{"formula": "KMo2O2Cl7", "sg": "C2/c", "xc": "r2SCAN+U+rVV10", "magnetisation [T]": 0.078}
{"formula": "full-Heusler FeCo2Ga", "case": "biaxially strained by +1.6% in the (001) plane", "xc": "optB86b-vdW", "net moment [μB per atom]": 1.25, "measured": "unstrained FeCo2Ga (Fm-3m): net moment 1.26 μB/atom"}
{"formula": "CoSi3P3", "sg": "P2_1", "xc": "r²SCAN", "remark": "signs depend on the cell's orientation", "Pockels coefficient (r22) [pm/V]": -1.10, "Pockels coefficient (r41) [pm/V]": -0.40, "Pockels coefficient (r63) [pm/V]": -0.38, "Pockels coefficient (r52) [pm/V]": -0.34, "Pockels coefficient (r12) [pm/V]": 0.14, "Pockels coefficient (r43) [pm/V]": 0.09}
{"formula": "RuCu2Zn5", "sg": "I4/mmm", "xc": "r²SCAN", "mean Bader basin volume (Ru) [Å³]": 17.3, "mean Bader basin volume (Cu) [Å³]": 12.7, "mean Bader basin volume (Zn) [Å³]": 12.1}
{"formula": "K3BiTe3", "sg": "P213", "xc": "HSE06", "calculated band gap [eV]": 2.18}
{"formula": "chalcopyrite CuGaS2", "sg": "I-42d", "xc": "r2SCAN + SOC", "valence spin splitting [meV]": 0.00, "conduction spin splitting [meV]": 0.00}
{"formula": "Zr2O(AsO4)2", "sg": "C2/m", "xc": "r²SCAN", "energy above hull [meV/atom]": 0.0, "cohesive energy [eV/atom]": 5.74, "density [g/cm³]": 4.25}
{"formula": "orthorhombic RuTe2", "case": "As_Te defect", "xc": "HSE06", "remark": "further charges may be stable", "transition level above valence band (0/-1) [eV]": 0.01, "transition level below conduction band (0/-1) [eV]": 1.07}
{"formula": "ScIrSe3", "sg": "Pna2_1", "xc": "HSE06", "calculated band gap [eV]": 1.01}
{"formula": "YRhIn5", "sg": "P4/mmm", "xc": "r²SCAN", "mean Bader basin volume (Y) [Å³]": 16.9, "mean Bader basin volume (Rh) [Å³]": 21.4, "mean Bader basin volume (In) [Å³]": 24.3}
{"formula": "Ni2AsSe2", "case": "two-dimensional structure, two monolayers in the same orientation, selenium above selenium", "xc": "PBEsol+DMFT", "largest lasting moment of a d shell in the paramagnet [μB]": 0.067, "largest instantaneous moment of a d shell [μB]": 1.041, "mass enhancement of the quasiparticles": 1.165}
{"formula": "4H-ZnS", "sg": "P6_3mc", "case": "Zn 2p XPS peak, reference: zinc, in space group 194", "xc": "r²SCAN", "binding energy from the valence band top [eV]": 1020.97, "binding energy shift [eV]": -0.83, "initial state part of the shift [eV]": -2.08, "screening part of the shift [eV]": 1.26}
{"formula": "HgCr2O4", "sg": "I4_1/amd", "case": "biaxially strained by -1% in the (100) plane", "xc": "HISS", "calculated band gap [eV]": 3.82}
{"formula": "Ca2VInAl2S8", "sg": "P-42m", "xc": "r2SCAN+rVV10", "energy of formation [eV per atom]": -1.52}
{"formula": "PbYAgS3", "sg": "C2/m", "xc": "r²SCAN", "mean electron mass [electron masses]": 0.33}
{"formula": "C11H11NO2", "sg": "P2_1/m", "xc": "r2SCAN+rVV10", "energy of formation [eV per atom]": -0.13}
{"formula": "Mn(BH4)2", "sg": "I4_1/acd", "xc": "r²SCAN", "energy above hull [meV/atom]": 2, "cohesive energy [eV/atom]": 3.24, "density [g/cm³]": 1.59}
{"formula": "Y3As2PO12", "sg": "C222", "xc": "r²SCAN", "remark": "doubtful", "hole mass (harmonic mean over directions) [m_e]": 5.798}
{"formula": "MnBr2", "sg": "C2/m", "xc": "HSE06", "calculated band gap [eV]": 4.40, "measured": "MnBr2 (P-3m1): band gap 5.1 eV (film, 2 layers, 1.7 K, scanning tunnelling spectroscopy)"}
{"formula": "NiB4N4", "sg": "Pmm2", "xc": "r²SCAN", "density [g/cm³]": 4.52, "energy above competing phases [meV/atom]": 143, "cohesive energy [eV/atom]": 6.48, "states at Fermi level [per eV per atom]": 0.10}
{"formula": "Ag2Au8Zn3", "sg": "Cmmm", "xc": "r²SCAN", "mean Bader charge (Ag) [e]": 0.22, "mean Bader charge (Au) [e]": -0.31, "mean Bader charge (Zn) [e]": 0.67}
{"formula": "Ba2AgSi", "sg": "Amm2", "xc": "r²SCAN", "energy of formation [eV per atom]": -0.33}
{"formula": "Ge2TeS2", "sg": "Cc", "xc": "r²SCAN", "energy of formation [eV per atom]": -0.16}
{"formula": "Cr5Te6Se2", "sg": "C2/m", "xc": "r²SCAN", "log moment slope with log volume": 0.48, "hydrostatic bulk modulus [GPa]": 41.8}